Q: What does r²SCAN+rVV10 shifted to the HSE06 gap give for triclinic C$_{21}$H$_{16}$OS (space group No. 2)?
A: The refractive index at 589 nm (at 32° from a) is 1.62, the refractive index at 589 nm (at 55° from b) is 1.95 and the refractive index at 589 nm (at 23° from c) is 2.31.

Q: What does r2SCAN give for orthorhombic LaSc$_{2}$NiIr$_{2}$Sn$_{3}$ (space group No. 38)?
A: The states at the Fermi level per eV per atom of its element (Sn 5p) is 0.29.

Q: What does r2SCAN give for Mg5PdIn2Ga2 (space group P4/mbm)?
A: The states at the Fermi level is 0.33 per eV per atom.

Task: estimate the PBEsol result for rhombohedral BiP$_{3}$ (space group No. 146).
Answer: lowest optical phonon at the zone centre (negative if imaginary) 106.6 cm⁻¹, mean lattice thermal conductivity at 300 K 4.700 W/(m K), lattice thermal conductivity across the c axis at 300 K 4.299 W/(m K), lattice thermal conductivity along the c axis at 300 K 5.502 W/(m K) and mean lattice thermal conductivity at 300 K with a single isotope of each element 4.700 W/(m K)

Q: What does r2SCAN give for rhombohedral Sr$_{3}$BiO$_{6}$ (space group No. 148)?
A: The mean on site force constant (Sr) is 107 N/m, the mean on site force constant (Bi) is 277 N/m and the mean on site force constant (O) is 118 N/m.

Q: What does r2SCAN give for cubic ScZrRu$_{2}$ (space group No. 225)?
A: The volume is 17 Å³ per atom.

Q: What does r2SCAN give for Ni6Ir2Ge (space group P-1)?
A: The net spin moment (with spin-orbit coupling) is 3.20 μB per formula unit.

Task: estimate the r2SCAN result for iron-cobalt-boron glass (69 at.% Fe, 14 at.% Co and 17 at.% B) (remark: a learned potential made the glass).
Answer: harmonic heat capacity (100 K) 0.233 J/(g K), harmonic heat capacity (150 K) 0.330 J/(g K), harmonic heat capacity (200 K) 0.387 J/(g K), harmonic heat capacity (250 K) 0.422 J/(g K), harmonic heat capacity (300 K) 0.445 J/(g K) and harmonic heat capacity (400 K) 0.471 J/(g K)

Task: estimate the r2SCAN result for tetragonal Sr$_{2}$Pd$_{4}$SnSb$_{3}$ (space group No. 115).
Answer: interband ε2 (0.5 eV) 65, interband ε2 (0.75 eV) 34, interband ε2 (1 eV) 22, interband ε2 (1.25 eV) 19, interband ε2 (1.5 eV) 14 and interband ε2 (2 eV) 7.7

Q: What does r2SCAN give for the (100) surface plane of cubic Bi$_{12}$SnO$_{20}$ (space group No. 197) (terminated by 2 O over 2 O and 4 Bi, from the bulk band edges)?
A: The surface ionization energy is 4.8 eV.

Q: What does r²SCAN+rVV10 give for cubic CaLa$_{3}$S$_{4}$ (space group No. 221)?
A: The interband ε2 (3 eV) is 1.5 and the interband ε2 (5 eV) is 3.6.

Task: estimate the r²SCAN+U result for triclinic PbFe$_{2}$(P$_{2}$O$_{7}$)$_{2}$ (space group No. 2).
Answer: bulk over shear modulus 1.77, longitudinal sound speed 5.71 km/s, transverse sound speed 3.24 km/s, mean sound speed 3.60 km/s, Debye temperature 464 K and minimum lattice thermal conductivity 1.3 W/(m K)

When undoped MgTiO3 (R-3) is measured, the band gap is 3.7 eV (298 K).
Task: estimate the r2SCAN result for an Au dopant on a Ti site in LiNbO3-type MgTiO$_{3}$ (space group No. 161) (substitution level 1/8).
Answer: calculated widest gap near the Fermi level 1.535 eV and calculated gap between filled and empty levels 0.000 eV

Task: estimate the r2SCAN result for orthorhombic TiNb$_{3}$Mo$_{4}$ (space group No. 47).
Answer: interband ε2 (3 eV) 20 and interband ε2 (5 eV) 19

Task: estimate the r²SCAN+rVV10 result for monoclinic Sn$_{3}$Se$_{3}$S (space group No. 11).
Answer: elastic constant (C11) 40.8 GPa, elastic constant (C12) 28.7 GPa, elastic constant (C13) 16.3 GPa, elastic constant (C22) 92.1 GPa, elastic constant (C23) 30.8 GPa and elastic constant (C33) 54.6 GPa

Q: What does r²SCAN+rVV10 give for orthorhombic SrIn$_{2}$Se$_{2}$S$_{2}$ (space group No. 66)?
A: The rms displacement along one axis at 0 K (Sr) is 0.047 Å, the rms displacement along one axis at 0 K (In) is 0.042 Å, the rms displacement along one axis at 0 K (Se) is 0.045 Å and the rms displacement along one axis at 0 K (S) is 0.055 Å.

Task: estimate the HSE06 result for Ni substituting for Fe in FeRh2S4 (space group I41/amd) (1 in 4).
Answer: density of states within about 0.4 eV of the Fermi level 0.315 states/eV per atom

Task: estimate the r2SCAN result for LaYIn (space group P63/mmc).
Answer: electrons per atom (filled shells, In 5s) 1.2, band centre from the Fermi level (filled shells, In 5s) -5.33 eV, electrons per atom (filled shells, In 5p) 2.4 and band centre from the Fermi level (filled shells, In 5p) -1.27 eV

In the lab, SrBiS2F (P4/nmm) shows a volume of 22.98 Å³/atom (300 K, diffraction).
Task: estimate the HSE06+D3 result for tetragonal SrBiS$_{2}$F (space group No. 129).
Answer: volume 22 Å³ per atom

Task: estimate the r2SCAN result for Li₂RuF₆ (space group #136) (at 300 kelvin).
Answer: frequency below which heat is carried in 100 nm grains (50%) 78 cm-1 and frequency below which heat is carried in 100 nm grains (90%) 243 cm-1

Task: estimate the r²SCAN with HSE06 band edges result for a Ca dopant on a La site in hexagonal La(CO$_{3}$)F (space group No. 189) (remark: further charges may be stable; The perfect crystal gains by a distortion that a defect or a carrier set off in another calculation, so it is probably unstable at 0 K, and these numbers are for the undistorted form).
Answer: unpaired electrons (charge 0) 1 and unpaired electrons (charge -1) 0.00

Q: What does phonons alone in r²SCAN, at 300 K give for CuPdTe2 (space group P-3m1)?
A: The mean free path of electrons at 300 K in r2SCAN is 5.9 nm.

Q: What does r2SCAN give for NiTeS2 (space group R-3m)?
A: The field gradient Vzz (Ni) is 0.74 ×10²¹ V/m², the field gradient's asymmetry (Ni) is 0.28, the quadrupole coupling size (Ni) is 2.91 MHz, the highest NQR line (Ni) is 1.47 MHz, the field gradient Vzz (Te) is 49.4 ×10²¹ V/m² and the field gradient's asymmetry (Te) is 0.01.

Task: estimate the r2SCAN result for orthorhombic Tb$_{3}$O$_{2}$(SeO$_{3}$)$_{2}$Cl (space group No. 62).
Answer: elastic constant (C44) 49.4 GPa, elastic constant (C55) 27.1 GPa and elastic constant (C66) 50.3 GPa

Task: estimate the r2SCAN result for UFeSi (space group Pnma).
Answer: electrons per atom (filled shells, Si 3p) 2.7 and band centre from the Fermi level (filled shells, Si 3p) -3.12 eV

Q: What does r2SCAN give for trigonal Pd$_{8}$Si (space group No. 162)?
A: The volume is 15 Å³ per atom.

Task: estimate the r2SCAN result for orthorhombic Sc$_{3}$In$_{5}$ (space group No. 65).
Answer: volume 22 Å³ per atom

Task: estimate the r2SCAN result for monoclinic Y$_{6}$RhP$_{2}$Se$_{3}$ (space group No. 12).
Answer: unscreened plasma energy of free electrons 2.22 eV, least unscreened plasma energy over polarisations 1.72 eV, lowest plasmon 15.99 eV, sunlight absorbed by an opaque piece 60 %, daylight through a 10 nm film 47 % and width of hyperbolic range 0.00 eV

Task: estimate the HSE06 result for triclinic C$_{14}$H$_{14}$N$_{2}$O$_{2}$S$_{2}$ (space group No. 2).
Answer: calculated band gap 4.0 eV

Q: What does r²SCAN+rVV10 give for the Ti-terminated Ti$_{2}$AlN (0001)/Mg (0001) interface?
A: The work of separation is 2.67 J/m², the work of adhesion (at most twice the metal's surface energy) is 1.33 J/m², the contact angle is 0 degrees and the spacing is 2.56 Å.

Task: estimate the r²SCAN with HSE06 band edges result for interstitial O in Li2B6O9F2 (space group Cc) (in the growth that favours it most).
Answer: formation energy with Fermi level at valence band top (charge +1) 1.54 eV, formation energy with Fermi level at valence band top (charge 0) 3.13 eV and formation energy with Fermi level at valence band top (charge -1) 6.10 eV

Q: What does r2SCAN give for cubic KEuFeH$_{6}$ (space group No. 216)?
A: The electron density of states mass is 22 m_e, the effective density of conduction states at 300 K is 2.6e+21 per cm³, the distance to the next conduction band of its spin is 0.79 eV, the distance to the conduction bottom of the other spin is 0.59 eV, the hole density of states mass is 39 m_e and the effective density of valence states at 300 K is 6.1e+21 per cm³.